Experiment gives FeCoPtNi (alloy, Fm-3m) a saturation moment per atom of 1.452 μB (50 K, isothermal magnetization).
Q: What does r²SCAN give for FeCoPtNi [I-4m2]?
A: The total magnetic moment per atom is 1.5 Bohr magnetons per atom.

Q: What does DD-RSH-CAM give for a substitutional lithium impurity at the calcium site in anhydrite (calcium sulphate) [Cmcm] (remark: further charges may be stable)?
A: The acceptor ionization energy (-1/0) is 2.56 eV and the acceptor level (-1/0) below E_c is 8.26 eV.

Q: What does r²SCAN give for ZrRuGa [P-62m]?
A: The wavelength at the reflectance minimum is 650 nm and the reflectivity at the dip wavelength is 44 %.

Task: estimate the PBEsol result for Ag substituting for Ir (13-fold site) in HfIr5Al4 [P4/mmm] (1 in 20).
Answer: density of states within about 0.4 eV of the Fermi energy 0.232 states/eV per atom

Q: What does HSE06+SOC give for Zr2Ni2InSb [I-42d]?
A: The 300 K intrinsic carrier concentration is 7.8e+14 cm^-3, the 600 K intrinsic carrier concentration is 7.4e+17 cm^-3 and the 900 K intrinsic carrier concentration is 9.6e+18 cm^-3.

Q: What does r²SCAN give for Sc6ZrS8 [Fm-3m]?
A: The ⟨q_Bader⟩(Sc) is 1.69 e, the ⟨q_Bader⟩(Zr) is 1.83 e and the ⟨q_Bader⟩(S) is -1.49 e.

Q: What does r²SCAN give for Ti3W2O12 [Pbcn]?
A: The EFG V_zz (W) is 5.04 ×10²¹ V/m² and the W quadrupolar asymmetry parameter η_Q is 0.34.

Experimentally, FeAu3 (alloy, Fm-3m) has an ordered moment of 3 μB (for Fe, SQUID magnetometry).
Task: estimate the r²SCAN result for FeAu3 [P4/mmm].
Answer: largest sphere-integrated spin magnetic moment 3.28 μ_B

Q: What does r²SCAN give for Mg2Pt6B [P4/mmm]?
A: The G-modulus is 58.4 GPa, the elastic modulus is 160 GPa, the transverse contraction ratio is 0.37, the ρ_calc is 15.3 g/cm3, the bulk modulus B is 197 GPa and the A_U is 1.5.

Q: What does HSE06 give for RbGa3 [I-4m2]?
A: The calculated bandgap is 0.6 eV.

Task: estimate the r²SCAN result for BaLaB12 [Fm-3m].
Answer: unscreened free-carrier plasma energy ħω_p 4.08 eV, lowest plasmon frequency 1.44 eV, spectral width of the transmission window above the plasmon 0.53 eV, absorptance averaged over the solar spectrum in the opaque limit 60 %, VLT (10 nm film) 63 % and average interband ε₂ between 800 and 2500 nm 3.5

Q: What does r²SCAN give for CeEuCo4Si4 [P4/mmm]?
A: The imaginary part of the interband dielectric function at 3 eV is 8.7 and the imaginary part of the interband dielectric function at 5 eV is 7.9.

Task: estimate the MACE-MPA-0 (machine-learned potential) result for TiV5Cr2 [I4/mmm] (remark: without LO-TO splitting).
Answer: highest-frequency Γ mode without LO–TO splitting 293 1/cm

Q: What does r²SCAN give for CaY2Pd [P4/mmm]?
A: The formation energy is -0.4 eV atom⁻¹.

Q: What does rVV10 give for C4H3BrN2 [P21/c]?
A: The lowest optical phonon frequency at Γ (imaginary shown as negative) is 24.23 1/cm.

Task: estimate the HSE06+SOC result for electron carriers in CuScTe2 [R3m].
Answer: (PF/τ)_max (300 K) 17 ×10¹⁰ W/(m K² s), (PF/τ)_max (600 K) 45 ×10¹⁰ W/(m K² s) and (PF/τ)_max (900 K) 76 ×10¹⁰ W/(m K² s)

Q: What does r²SCAN give for the (110) face of Mn5Si [Cmmm] (outermost layer Mn, subsurface Mn, Mn and Si and, on the other side, outermost layer Mn, subsurface Mn and Si)?
A: The mean surface energy γ is 1.94 J m-2 and the mean tensile surface stress averaged over in-plane directions is 0.8 N/m.

Task: estimate the r2SCAN+U+rVV10 result for MnFe3In4O12 [Pmmn].
Answer: formation energy -1.9 eV atom⁻¹

Q: What does r²SCAN give for ZnBeSi2N4 [I-4] (at 600 K)?
A: The κ_ph ∥ a is 20 W m⁻¹ K⁻¹, the lattice thermal conductivity along the b axis is 20 W m⁻¹ K⁻¹ and the lattice thermal conductivity along the c axis is 24 W m⁻¹ K⁻¹.

Task: estimate the r2SCAN shifted to the HSE06 gap result for Rb2CdCr2O8·2H2O [P-1].
Answer: refractive index extrapolated to infinite wavelength 1.84, high-frequency dielectric constant 3.39, real part of the complex refractive index at 589 nm 1.90, Δn (long-wavelength limit) 0.045, 589 nm birefringence 0.051 and Abbe number V_d 20

Q: What does r2SCAN+rVV10 give for (H3O)C2O2Cl2F·5H2O [P-1]?
A: The calculated direct band gap is 5.29 eV.

Task: estimate the HSE06+SOC result for p-type transport in Ag3Ga(PO4)2 [C2/m].
Answer: S at carrier concentration 1e+18 cm⁻³ and T = 600 K 790 uV/K, S at carrier concentration 1e+19 cm⁻³ and T = 600 K 591 uV/K, S at carrier concentration 1e+20 cm⁻³ and T = 600 K 393 uV/K and S at carrier concentration 1e+21 cm⁻³ and T = 600 K 192 uV/K

Task: estimate the r²SCAN result for Hf2Ni6Ga [P-3m1].
Answer: EFG V_zz (Hf) 2.58 ×10²¹ V/m², Hf quadrupolar asymmetry parameter η_Q 0.00, size of the Hf NMR quadrupolar coupling C_Q 211 MHz, highest zero-field quadrupole resonance frequency of the Hf nuclei 45.1 MHz, EFG V_zz (Ni) -2.36 ×10²¹ V/m² and Ni quadrupolar asymmetry parameter η_Q 0.83

Task: estimate the HSE06 result for a substitutional nitrogen impurity at the oxygen site in rutile germania.
Answer: total magnetic moment in charge state 0 1 μ_B and total magnetic moment in charge state -1 0 μ_B

Q: What does r2SCAN+rVV10 give for BaYCuTe3 [P21/m]?
A: The m_e* is 0.45 mₑ.

Q: What does r2SCAN+U shifted to the HSE06 gap give for ZrV2F8 [C2/m]?
A: The refractive index extrapolated to infinite wavelength is 1.60, the high-frequency dielectric constant is 2.56, the real part of the complex refractive index at 589 nm is 1.64, the Δn (long-wavelength limit) is 0.083, the 589 nm birefringence is 0.121 and the Abbe number V_d is 14.

Q: What does r²SCAN give for Rh2Ir3Pt2 [Cmmm]?
A: The ω_p is 5.86 eV, the Fermi velocity v_F (rms) is 4.10 ×10⁵ m/s, the ρλ is 6.67 ×10⁻¹⁶ Ω m², the ħω_p,min is 4.62 eV, the largest principal plasma frequency is 7.30 eV and the ρ_0λ along the best axis is 4.79 ×10⁻¹⁶ Ω m².

Task: estimate the r²SCAN result for LiBi2RuO6 [P21/c].
Answer: E_hull 9 meV/atom, cohesion energy 4.34 eV atom⁻¹, ρ_calc 8.46 g/cm3 and SOC-corrected formation energy -1.296 eV atom⁻¹

Task: estimate the r2SCAN+SOC result for p-type transport in Cu2HfTe3 [C2/m] (remark: The undoped crystal's own electrons and holes change the coefficient by 10 μV/K or more up to 10¹⁹ per cm³ at 300 K, up to 10¹⁹ at 600 K and up to 10²⁰ at 900 K, and the second set's often at heavier doping and lower temperature too. Those values, of which some even have their sign reversed, hang on the gap, and on giving electrons and holes the same relaxation time. r2SCAN usually makes a gap too narrow. HSE06 gives these bands a gap of 0.41 eV).
Answer: S at carrier concentration 1e+18 cm⁻³ and T = 300 K 120 uV/K, S at carrier concentration 1e+19 cm⁻³ and T = 300 K 178 uV/K, S at carrier concentration 1e+20 cm⁻³ and T = 300 K 60 uV/K and S at carrier concentration 1e+21 cm⁻³ and T = 300 K 29 uV/K

As measured, CuGaS2 (chalcopyrite, I-42d) has a band gap of 2.5 eV.
Q: What does PBEsol give for copper gallium disulfide [Ima2]?
A: The calculated bandgap is 0.0 eV.

Task: estimate the r2SCAN+rVV10 with HSE06 band edges result for Ag vacancy in CsAgCl2 [Cmcm] (in the growth that favours it most) (remark: further charges may be stable).
Answer: energy of defect formation with the Fermi level at the gap centre -0.17 eV

Task: estimate the r²SCAN result for YMg3Pt2 [Pmc21].
Answer: Bader volume averaged over Y sites 15.7 Å3, Bader volume averaged over Mg sites 6.8 Å3 and Bader volume averaged over Pt sites 41.5 Å3